We ran DFT (r2SCAN) on Ti5Sb3 in Pnma and found that its volume per atom is 19 Å3/atom. As measured, Ti5Sb3 (Pnma) has a volume of 19.00 Å³/atom (diffraction).

When K5O2Br3 in P4/mmm is calculated with the Bethe-Salpeter equation for an X-ray absorption spectrum (on r2SCAN's bands), the Bethe–Salpeter O 1s photoabsorption cross section at the lowest-energy peak is 5.45 Mb.

We ran r2SCAN+U on Co2MgO4 in Fd-3m and found that its calculated lowest direct bandgap is 2.83 eV.

When conduction electrons in CuAsO3 in R-3 is calculated with r2SCAN with spin–orbit coupling (remark: The undoped crystal's own electrons and holes change the coefficient by 10 μV/K or more up to 10²⁰ per cm³ at 300 K, up to 10²⁰ at 600 K and up to 10²⁰ at 900 K, and the second set's often at heavier doping and lower temperature too. Those values hang on the overlap, and on giving electrons and holes the same relaxation time. r2SCAN can close a real gap. HSE06 gives these bands a gap of 0.80 eV), the Seebeck coefficient at 600 K and a carrier concentration of 1e+18 cm⁻³ is -60 uV/K, the Seebeck coefficient at 600 K and a carrier concentration of 1e+19 cm⁻³ is -60 uV/K and the Seebeck coefficient at 600 K and a carrier concentration of 1e+20 cm⁻³ is -59 uV/K.

We ran DD-RSH-CAM with spin-orbit coupling on InAl2N3 in P63mc and found that its calculated lowest direct band-to-band transition energy minus band gap in DD-RSH-CAM is 0.00 eV.

We ran DFT (r2SCAN) on Al9Sr5 in R-3m (remark: metallic, and in good metals electrons carry most of the heat) and found that its electronic thermal conductivity LσT at 300 K (Wiedemann–Franz) is 18 W/(m·K), its Pugh's ductility index (B/G) is 1.33, its longitudinal sound velocity v_L is 5.36 km s⁻¹, its transverse sound velocity is 3.28 km s⁻¹, its average sound speed v_avg is 3.62 km s⁻¹, its Debye temperature is 368 K and its minimum lattice contribution to the thermal conductivity is 0.77 W/(m·K).

When CdZnTe2(112) [zincblende (110)] deposited on InAs(110), lattice match 2 is calculated with r2SCAN+rVV10 with HSE06 band edges (remark: not checked against measurements), the valence band offset ΔE_v (positive if lower in InAs) is -0.13 eV and the conduction band offset ΔE_c (positive if lower in InAs) is 1.11 eV.

When GaPt2Ba5O11 in Pnma is calculated with DFT (r2SCAN), the calculated band gap in the semiconducting spin channel is 2.49 eV.

We ran DFT (r2SCAN) on Zn2CuBa2P3 in P63/mmc (300 K) and found that its κ_ph ∥ a is 4.3 W/(m·K), its lattice thermal conductivity κ_l in the b direction is 4.3 W/(m·K) and its κ_lat (c axis) is 3.3 W/(m·K).

When Ru2TlRb3O8 in P-3m1 is calculated with DFT (r2SCAN), the mean local plus induced spin moment per Ru atom is 2 μB.

We ran hybrid DFT (HSE06) on Ir3Rb2CsSe6 in Cm (with the lattice vectors of CsRb2Ir3S6) and found that its lowest zone-center optical phonon frequency (negative if imaginary) is 74.08 cm-1.

We ran hybrid DFT (HSE06) on Li4Mn3O7 in P-1 and found that its maximum absolute local magnetic moment on Mn (atomic-sphere integration) is 3.29 μB.

We ran r2SCAN shifted to the HSE06 gap on Ga2CaO4 in P21/c and found that its static index of refraction (electronic only) is 1.76, its clamped-ion dielectric permittivity ε(∞) is 3.08, its refractive index n (λ = 589 nm) is 1.78, its long-wavelength Δn is 0.041, its 589 nm birefringence is 0.043 and its ν_d is 43. As measured, Ga2CaO4 (phase not stated) has a refractive index of 1.778 (at 589 nm, greatest principal value).

We ran GLLB-SC on Br3F in Cmc21 (at p = 2 GPa) and found that its effective mass of electrons is 0.68 mₑ.

We ran DFT (r2SCAN) on Hf3O3N2 in Cm and found that its most intense Raman peak is 681 cm-1, its area % of the strongest Raman peak is 12, its differential Raman cross section per unit volume of the strongest line is 140 ×10⁻⁹ per cm per sr, its combined scattering efficiency of all Raman-active modes is 1100 ×10⁻⁹ per cm per sr and its average electronic dielectric constant is 5.02.

We ran DFT (r2SCAN) on GeSi3 in P-4m2 (600 K) and found that its κ_ph ∥ a is 41 W/(m·K), its lattice thermal conductivity κ_l in the b direction is 41 W/(m·K) and its κ_lat (c axis) is 31 W/(m·K).

We ran DFT (r2SCAN) on Ca2H3Br in P-3m1 (at 300 K) and found that its 50% quantile of the κ_L-weighted phonon frequency distribution is 79 cm-1.

When Ni3Cs2Se4 in Fmmm is calculated with hybrid DFT (HSE06), the calculated E_gap is 1.9 eV.

We ran DFT (r2SCAN) on Ca4Al6O16S in I-4 and found that its C16 is -0.7 GPa.

We ran HSE06 with spin–orbit coupling on hole carriers in Sr3Ge2B6O16 in P-1 (remark: The holes are so heavy that they may hop rather than move in bands, which the calculation assumes) and found that its Seebeck coefficient at 600 K and a carrier concentration of 1e+18 cm⁻³ is 799 uV/K, its Seebeck coefficient at 600 K and a carrier concentration of 1e+19 cm⁻³ is 601 uV/K, its Seebeck coefficient at 600 K and a carrier concentration of 1e+20 cm⁻³ is 402 uV/K and its Seebeck coefficient at 600 K and a carrier concentration of 1e+21 cm⁻³ is 204 uV/K.

When Co2Na2TeO6 in C2/m is calculated with r2SCAN+U, the density of states effective mass for electrons is 0.52 mₑ, the N_c at 300 K is 9.5e+18 cm⁻³, the energy difference from the first conduction band to the next with the same spin is 1.03 eV, the hole effective mass m_p* is 17 mₑ, the hole density-of-states effective mass is 19 mₑ and the effective density of states in the valence band at 300 K is 2e+21 cm⁻³.

We ran SCAN+rVV10 on SrNiCl6 in R-3 and found that its calculated smallest direct gap is 1.020 eV.

We ran r2SCAN+rVV10 with HSE06 band edges on RuTe2(111) covered by Lu(0001) (remark: this method failed a lab check: a barrier's change between two metals on one substrate) and found that its n-type Schottky barrier height is -0.34 eV and its p-type Schottky barrier height is 1.04 eV.

We ran DFT (r2SCAN) on ScRu2Sb in Fm-3m and found that its Re ε_r at 633 nm wavelength is 20 and its Im(ε) at 633 nm is 26.

We ran DFT (PBEsol) on Mn2ThGe2 in I4/mmm and found that its maximum spin polarization of the phonon-limited current over all directions is 0.00 %, its magnitude of the mean phonon-limited current spin polarization is 0.00 % and its electron-phonon resistivity at 300 K along the direction of highest conductivity is 63.25 uOhm cm.

We ran r2SCAN+rVV10 on K2S2 in P63/mmc and found that its effective mass of electrons is 0.74 mₑ.

When Ac2HfN2S2 in I4/mmm (+3% uniaxial strain along [001], other dimensions held) is calculated with DFT (PBEsol), the directionally averaged hole effective mass (harmonic mean) is 0.345 mₑ, the energy relative to the unstrained structure is 8.352 meV/atom and the σ (uniaxial, tension positive) is 4.272 GPa.

We ran r2SCAN, from the Fermi surface on Ga3CoSc in Pnma and found that its average unscreened plasma frequency is 3.12 eV.

We ran DFT (r2SCAN) on Ga12ZnAg3 in P4/mmm and found that its ρλ product along the least favorable axis is 8.51 ×10⁻¹⁶ Ω m².

When GaZn2PtLa in Imm2 is calculated with DFT (r2SCAN), the Re ε_r at 633 nm wavelength is -7.5 and the Im(ε) at 633 nm is 12.

We ran DFT (r2SCAN) on Mg2SiO4 in Cmc21 and found that its maximum squared thickness-shear coupling factor is 3.8 %, its thin-film piezo coefficient e31f (max.) is 1.83 C m⁻² and its highest figure of merit for piezoelectric energy harvesting is 20.5 GPa.

When Zn2MgO3 in Cc is calculated with DFT (r2SCAN) (remark: signs depend on the cell's orientation), the piezoelectric matrix element e31 (stress-charge form) is 0.47 C m⁻², the piezoelectric matrix element e32 (stress-charge form) is 0.47 C m⁻², the piezoelectric matrix element e33 (stress-charge form) is -0.91 C m⁻² and the piezoelectric matrix element e35 (stress-charge form) is 0.01 C m⁻².